Computed values

compound, space group, case, theory, volume per atom [Å3/atom], observed
B₂MgN₄Si, I4̄2m, -, GGA-PBEsol, 8.0, -
RbAuCl₄ (rubidium tetrachloroaurate), C2/c, -, DFT-LDA, 26.0, volume 29.33 Å³/atom (diffraction)
Ca3GeO5, P-43m, -, DFT-LDA, 13.8, -
AsLaSe, Pnma, -, r²SCAN+rVV10, 25.5, -
Fe3GaB, C2/m, -, r²SCAN, 11.0, -
CaCu₅In₂, Immm, -, r²SCAN, 17.6, -
Nb₂S₁₀Sn₃, C2/m, -, rVV10, 23.2, -
Cd2HgZnSe3S, Pmm2, -, HSE, 26.6, -
CdAsBr, P21/m, -, r²SCAN+rVV10, 28.7, -
Pu2Mo3Si4, P21/c, -, r²SCAN, 16.9, -
Ag₂O₅SiZn₂, Pc, -, r²SCAN, 12.7, -
Ca₃Er₂N₆U, C2/m, -, r²SCAN, 14.5, -
Li7PtO6, R3, -, r²SCAN, 8.9, -
Co₂F₉I₅IrP₃, C2, -, r²SCAN, 26.7, -
Br₆CsHfNa, P3̄1c, -, r²SCAN+rVV10, 39.1, -
Al₃PdY₂, P6₃/mmc, -, r²SCAN, 19.5, -
LiO₂Ta, P6₃/mmc, -, r²SCANh, 9.4, -
CrHfP, P6̄2m, -, r²SCAN, 14.8, -
P₅Sc₆Se, C2/m, -, r²SCAN, 19.0, -
GeTaV, P6̄2m, -, GGA-PBEsol, 15.0, -
Ba₂Ge₄NiPtRu₂, P4̄m2, 1/1 superlattice, SevenNet-0 (machine-learned potential), 21.5, -
CPb₄Si₇, Pm, -, GGA-PBEsol, 22.5, -
Ag₂GaO₄, I4₁/a, -, r²SCAN, 11.5, -
CuAl2-type NiZr₂, -, -, rVV10, 18.8, volume 18.32 Å³/atom (diffraction)